{"formula": "La₆Ge₂Te₃S", "sg": "P1̄, #2", "case": "neutral La self-interstitial (Laᵢ), pure-element reservoirs, 36-atom supercell", "xc": "r²SCAN+SOC", "remark": "doubtful: it includes the strain energy of another functional's geometry", "formation energy E_f [eV]": 3.52}
{"formula": "AgPdTi2F11", "sg": "C2/m", "xc": "DFT (r2SCAN)", "E_f [eV per atom]": -2.86}
{"formula": "indium gallium zinc oxide", "sg": "Cmcm, #63", "case": "N dopant on an O site (N_O), Wyckoff position 8g (0.24, 0.51, 0.25), chemical potential limit giving the lowest defect formation energy", "xc": "r²SCAN with HSE06 band edges", "formation energy E_f of the defect with charge +1 for a Fermi level at the top of the valence band [eV]": 3.73, "formation energy E_f of the defect with charge 0 for a Fermi level at the top of the valence band [eV]": 2.90, "formation energy E_f of the defect with charge -1 for a Fermi level at the top of the valence band [eV]": 4.27}
{"formula": "Ba4As3", "sg": "I-43d", "xc": "r²SCAN+rVV10", "EFG tensor eigenvalue Vzz for Ba [×10²¹ V/m²]": -6.66, "asymmetry parameter of the electric field gradient at Ba": 0.00, "Ba quadrupolar coupling constant CQ (absolute value) [MHz]": 38.0, "highest NQR transition frequency for Ba [MHz]": 19.0, "EFG tensor eigenvalue Vzz for As [×10²¹ V/m²]": 1.53, "asymmetry parameter of the electric field gradient at As": 0.00}
{"formula": "CsNiPdF6", "sg": "C2", "xc": "r²SCAN+U", "net magnetization [μB per atom]": 0.33}
{"formula": "BiTaLi₂O₆", "sg": "R3, #146", "case": "biaxially strained by +0.5% in the (0001) plane", "xc": "r²SCAN+rVV10", "energy difference ΔE with respect to the unstrained lattice [meV atom⁻¹]": 0.389, "mean in-plane stress (negative in compression) [GPa]": 1.137}
{"formula": "ZrPb₂F₈", "sg": "Pnma, #62", "xc": "DFT (r2SCAN)", "EFG tensor eigenvalue Vzz for Zr [×10²¹ V/m²]": 4.11, "asymmetry parameter of the electric field gradient at Zr": 0.52, "Zr quadrupolar coupling constant CQ (absolute value) [MHz]": 17.5, "highest NQR transition frequency for Zr [MHz]": 5.01}
{"formula": "GaSiO₃", "sg": "C2/c, #15", "xc": "BSE on r²SCAN", "O K-edge XLD [Mb]": 2.392, "energy of the first O K-edge peak below the conduction band minimum (BSE) [eV]": 1.1}
{"formula": "HfZrO4", "sg": "Pc", "case": "La on Hf's site next to Y on Hf's site, an ordered alloy", "xc": "DFT (r2SCAN)", "(0/2−) transition level above the valence band [eV]": 0.36}
{"formula": "TiSi₃C₄", "sg": "Amm2, #38", "xc": "GFN1-xTB (tight binding)", "elastic Debye temperature θD [K]": 795.4}
{"formula": "BN", "sg": "F-43m", "xc": "DFT (r2SCAN)", "dE_g/dP [meV/GPa]": 3.3, "calculated V(dE_g/dV) [eV]": -1.30, "calculated derivative of the smallest direct gap with respect to ln V [eV]": -5.01, "bulk modulus −V(∂P/∂V) [GPa]": 392, "experiment": "bulk modulus = 400 GPa (cubic); BN (P63/mmc): pressure slope of the gap = -36 meV/GPa (for the indirect gap, from the optical absorption edge)"}
{"formula": "NaLaTa2O7", "sg": "I-4m2", "xc": "DFT (r2SCAN)", "rigidity modulus [GPa]": 46, "Young's modulus [GPa]": 118}